First-principles data

formula	space group	method	result	measured
InNi₂Ti₂	P4₂/mnm, No. 136	r2SCAN meta-GGA	shear modulus 63.6 GPa; Young's modulus 167 GPa; Poisson ratio 0.31; density 7.40 g/cm³; hydrostatic bulk modulus 150 GPa; universal anisotropy index 0.07	-
Mg₄N₄Sn	P-1, No. 2	r2SCAN meta-GGA	shear modulus 70.4 GPa; Young's modulus 176 GPa; Poisson ratio 0.25; density 3.98 g/cm³; hydrostatic bulk modulus 118 GPa; universal anisotropy index 0.50	-
hexagonal NbSi₂	-	r2SCAN meta-GGA	shear modulus 152 GPa; Young's modulus 357 GPa	shear modulus 153.2 GPa (single crystal, resonant ultrasound spectroscopy), Young's modulus 362 GPa
Zr2MoAu	P4/mmm	r2SCAN meta-GGA	shear modulus 40.8 GPa; Young's modulus 112 GPa; Poisson ratio 0.37; density 10.3 g/cm³; hydrostatic bulk modulus 147 GPa; universal anisotropy index 0.33	-
FeCrTeO6	P-421m	r2SCAN+U	shear modulus 108 GPa; Young's modulus 278 GPa	-
Ag₄InP₁₀	R3m, No. 160	r2SCAN meta-GGA	shear modulus 27.7 GPa; Young's modulus 73.1 GPa; Poisson ratio 0.32; density 4.69 g/cm³; hydrostatic bulk modulus 67.9 GPa; universal anisotropy index 1.2	-
NiO₄SnZn	Imma, No. 74	r2SCAN+U	shear modulus 70.1 GPa; Young's modulus 185 GPa; Poisson ratio 0.32; density 6.39 g/cm³; hydrostatic bulk modulus 167 GPa; universal anisotropy index 0.47	-
RbY2Sc2Hf2B10O2	P-6m2	r2SCAN meta-GGA	shear modulus 133 GPa; Young's modulus 316 GPa	-
As₂EuRu₂	I4/mmm, No. 139	r2SCAN meta-GGA	shear modulus 49.6 GPa; Poisson ratio 0.25; density 8.90 g/cm³; hydrostatic bulk modulus 62.7 GPa; universal anisotropy index 2.3; bulk over shear modulus 1.63	-
Ni₂PbPr₂	Cmmm, No. 65	r2SCAN meta-GGA	shear modulus 21 GPa; Young's modulus 57 GPa	-
Zr2Pt2Ge	P4/mbm	r2SCAN meta-GGA	shear modulus 41.4 GPa; Young's modulus 114 GPa; Poisson ratio 0.38; density 11.4 g/cm³; hydrostatic bulk modulus 163 GPa; universal anisotropy index 1.7	-
MgPdSn	F-43m, No. 216	DFT (PBEsol)	shear modulus 29 GPa; Young's modulus 79 GPa	-
HfZrZnAl	I-4m2	r2SCAN meta-GGA	shear modulus 43.4 GPa; Young's modulus 115 GPa; Poisson ratio 0.33; density 8.13 g/cm³; hydrostatic bulk modulus 112 GPa; universal anisotropy index 3.9	-
FeRh5Ir2	I4/mmm	r2SCAN meta-GGA	shear modulus 160 GPa; Young's modulus 402 GPa; Poisson ratio 0.26; density 14.4 g/cm³; hydrostatic bulk modulus 279 GPa; universal anisotropy index 0.31	-
Ca₄LaSe₅	I4/mmm, No. 139	r2SCAN+rVV10	shear modulus 37.4 GPa; Young's modulus 92.4 GPa; Poisson ratio 0.24; density 4.37 g/cm³; hydrostatic bulk modulus 58.2 GPa; universal anisotropy index 0.76	-
FeMgRh₂Sc₂	P-3m1, No. 164	DFT (PBEsol)	shear modulus 52 GPa; Young's modulus 137 GPa	-
FeIn2S4	P-3m1	r2SCAN+rVV10	shear modulus 17 GPa; Young's modulus 45 GPa	-
Ca5In2	Ibam	r2SCAN meta-GGA	shear modulus 19.6 GPa; Young's modulus 47.8 GPa; Poisson ratio 0.22; density 3.07 g/cm³; hydrostatic bulk modulus 28.4 GPa; universal anisotropy index 0.21	-
OTl₂	Fd-3m, No. 227	r2SCAN meta-GGA	shear modulus 14 GPa; Young's modulus 36 GPa	-
Nb₄Ta₅V	P4/mmm, No. 123	r2SCAN meta-GGA	shear modulus 49.9 GPa; Young's modulus 137 GPa; Poisson ratio 0.37; density 12.5 g/cm³; hydrostatic bulk modulus 180 GPa; universal anisotropy index 0.10	-
C₁₁H₁₀BrN₃O	P-1, No. 2	r2SCAN+rVV10	shear modulus 5.6 GPa; Young's modulus 14.8 GPa; Poisson ratio 0.32; density 1.78 g/cm³; hydrostatic bulk modulus 12.4 GPa; universal anisotropy index 5.5	-
BaCd₂Ge₂	I4/mmm, No. 139	r2SCAN meta-GGA	shear modulus 27.1 GPa; Young's modulus 69.3 GPa; Poisson ratio 0.28; density 6.71 g/cm³; hydrostatic bulk modulus 51.6 GPa; universal anisotropy index 0.24	-
Cu3Ag17	P1	r2SCAN+rVV10	shear modulus 32 GPa; Young's modulus 88 GPa	-
HgCd3Se4	P-43m	r2SCAN+rVV10	shear modulus 14.0 GPa; Young's modulus 38.5 GPa; Poisson ratio 0.38; density 6.21 g/cm³; hydrostatic bulk modulus 53.7 GPa; universal anisotropy index 1.4	-